First-principles data

According to r2SCAN, K3AmSi2O7 [Cmcm] has a magnetisation of 0.33 T.
According to r2SCAN+U, NaCePuCl6 [P42nm] has a magnetisation of 0.29 T.
According to r2SCAN+U, SnV3O8 [Cm] has a magnetisation of 0.24 T.
At the r2SCAN level, La5AuGe3 [P-62m] shows a magnetisation of 0.078 T and a spin polarisation at Fermi level of 25 %.
According to r2SCAN, SrLa(AsO4)2 [I-4] has a magnetisation of 0.071 T and a spin polarisation at Fermi level of -100 %.
According to r2SCAN, Cs2Cu3PdF12 [R-3m] has a magnetisation of 0.041 T.
According to r2SCAN, Tl2Cu3RuF12 [C2/m] has a magnetisation of 0.12 T.
According to r2SCAN+U, Mg2CrO4 [C2/c] has a magnetisation of 0.32 T.
At the r2SCAN level, Co6AlGe [P4/mmm] shows a magnetisation of 1.18 T and a spin polarisation at Fermi level of -15 %.
At the r2SCAN+U level, Cs2AgFe3F12 [P-1] shows a magnetisation of 0.20 T.
According to r2SCAN+U, rock-salt CoO has a magnetisation of 0.00 T and a lead of parallel spins over the best other order of -69 meV per magnetic atom.
At the r2SCAN+U level, Na2CaFeCl6 [P1] shows a magnetisation of 0.19 T.
According to r2SCAN, CaLa2Co9 [R-3m] has a magnetisation of 0.78 T and a spin polarisation at Fermi level of -46 %.
According to r2SCAN+U, K3Ag2FeF9 [C2/m] has a magnetisation of 0.20 T and a spin polarisation at Fermi level of 100 %.
At the r2SCAN level, Rb3Pt2O6 [R-3] shows a magnetisation of 0.058 T and a spin polarisation at Fermi level of -83 %.
According to r2SCAN, Y8CuAl2 [C2/m] has a magnetisation of 0.053 T and a spin polarisation at Fermi level of 4 %.
At the r2SCAN+rVV10 level, NaCdPuCl6 [P-31c] shows a magnetisation of 0.24 T.
According to r2SCAN+U+rVV10, WSe6ICl6 [P-1] has a magnetisation of 0.030 T.
According to r2SCAN+rVV10, CrTeSe [P3m1] has a magnetisation of 0.41 T and a spin polarisation at Fermi level of 37 %.
At the r2SCAN+U level, Mg3Ti4(PO4)6 [P-1] shows a magnetisation of 0.11 T.
According to r2SCAN, Cs2KNpO4 [P2/m] has a magnetisation of 0.14 T.
According to r2SCAN+U+rVV10, KCrVCl6 [P-31c] has a magnetisation of 0.30 T.
At the r2SCAN level, PuTa3O10 [Fddd] shows a magnetisation of 0.18 T.
At the r2SCAN level, Ni3Rh2Cu [Fddd] shows a magnetisation of 0.64 T and a spin polarisation at Fermi level of -66 %.
According to r2SCAN, CrB-type MnB has a magnetisation of 1.46 T and a spin polarisation at Fermi level of 8 %. Experiment gives MnB (Cmcm) a saturation moment per atom of 0.77 μB (10 K, vibrating-sample magnetometry).
At the r2SCAN level, YFe5 [F-43m] shows a magnetisation of 1.64 T and a spin polarisation at Fermi level of -83 %.
At the r2SCAN level, Nb4FeSi3 [I4/mcm] shows a magnetisation of 0.24 T and a spin polarisation at Fermi level of -25 %.
According to r2SCAN, CoPdSe4 [P2_1/c] has a magnetisation of 0.14 T and a spin polarisation at Fermi level of 29 %.
At the r2SCAN level, Sr3CaFe4O12 [Amm2] shows a magnetisation of 0.81 T and a spin polarisation at Fermi level of 5 %.
According to r2SCAN, Fe3Pd12Pt [P4/mmm] has a magnetisation of 0.73 T and a spin polarisation at Fermi level of -52 %.
According to r2SCAN, ScNiRhPt [Pmmm] has a magnetisation of 0.21 T and a spin polarisation at Fermi level of -39 %.
According to r2SCAN, Rb3CaF6 [P-1] has a magnetisation of 0.058 T.